Laboratory data

BaTe (B1, Fm-3m, 8 atoms per cell) by measurement -> volume of the conventional unit cell 343.7 Å³, or 42.97 Å³ per atom
SiO2 (α-cristobalite, P41212, 12 atoms per cell, 298 K) by measurement -> volume of the conventional unit cell 171.2 Å³, or 14.26 Å³ per atom
SmI3 (R-3, hexagonal axes, 24 atoms per cell) by measurement -> volume of the conventional unit cell 1036 Å³, or 43.15 Å³ per atom
CaB6 (cubic, Pm-3m, 7 atoms per cell) by measurement -> volume of the conventional unit cell 71.68 Å³, or 10.24 Å³ per atom
IrO2 (tetragonal, P42/mnm, Z = 2) by measurement -> volume of the conventional unit cell 63.02 Å³, or 10.50 Å³ per atom
UGa5Pt (HoGa5Co type, P4/mmm, Z = 1) by measurement -> volume of the conventional unit cell 128.4 Å³, or 18.34 Å³ per atom
C8H7Cl4N2O2 (P21/m, Z = 2, 100 K, diffraction) by measurement -> volume of the conventional unit cell 551.5 Å³, or 11.99 Å³ per atom
Cs2NaDyBr6 (elpasolite (cubic K2NaAlF6 type), Fm-3m, Z = 4, powder X-ray diffraction) by measurement -> volume of the conventional unit cell 1448 Å³, or 36.21 Å³ per atom
YSn2 (Cmcm, Z = 4) by measurement -> volume of the conventional unit cell 308.9 Å³, or 25.74 Å³ per atom
LiNbS2 (P63/mmc, Z = 2) by measurement -> volume of the conventional unit cell 124 Å³, or 15.49 Å³ per atom
KY2CuS4 (Cmcm, Z = 4, diffraction) by measurement -> volume of the conventional unit cell 720 Å³, or 22.50 Å³ per atom
Ba2SmSbO6 (Fm-3m, 40 atoms per cell, diffraction) by measurement -> volume of the conventional unit cell 614.8 Å³, or 15.37 Å³ per atom
TlFe2S3 (Cmcm, 24 atoms per cell, diffraction) by measurement -> volume of the conventional unit cell 528.6 Å³, or 22.03 Å³ per atom
BaEr2NiO5 (Immm, 18 atoms per cell, diffraction) by measurement -> volume of the conventional unit cell 242.1 Å³, or 13.45 Å³ per atom
Tl2SnHgTe4 (I-42m, 16 atoms per cell, 175 K, diffraction) by measurement -> volume of the conventional unit cell 504.6 Å³, or 31.54 Å³ per atom
PrFe2Ge2 (ThCr2Si2 type, I4/mmm, Z = 2, powder, X-ray diffraction) by measurement -> volume of the conventional unit cell 173 Å³, or 17.30 Å³ per atom
C7H6ClN3O4S2 (P1, 23 atoms per cell, 130 K, diffraction) by measurement -> volume of the conventional unit cell 260.9 Å³, or 11.34 Å³ per atom
CaHClO (P63mc, 8 atoms per cell, X-ray diffraction) by measurement -> volume of the conventional unit cell 128.1 Å³, or 16.01 Å³ per atom
Y2O3 (cubic, Ia-3, 80 atoms per cell, X-ray diffraction) by measurement -> volume of the conventional unit cell 1192 Å³, or 14.90 Å³ per atom
MoP (hexagonal, P-6m2, 2 atoms per cell) by measurement -> volume of the conventional unit cell 28.69 Å³, or 14.34 Å³ per atom
Sm3Co29Si4B10 (P4/nmm, Z = 2, diffraction) by measurement -> volume of the conventional unit cell 991.7 Å³, or 10.78 Å³ per atom
TaCr2 (MgZn2 type (C14), P63/mmc, Z = 4, quenched samples, X-ray diffraction) by measurement -> volume of the conventional unit cell 170.3 Å³, or 14.19 Å³ per atom
AuMnSb (AgAsMg type, F-43m, Z = 4, 298 K, stoichiometric, annealed 100 h at 500 C, slow cooled, X-ray diffraction) by measurement -> volume of the conventional unit cell 258.8 Å³, or 21.57 Å³ per atom
BaHfS3 (Pnma, 20 atoms per cell) by measurement -> volume of the conventional unit cell 485.6 Å³, or 24.28 Å³ per atom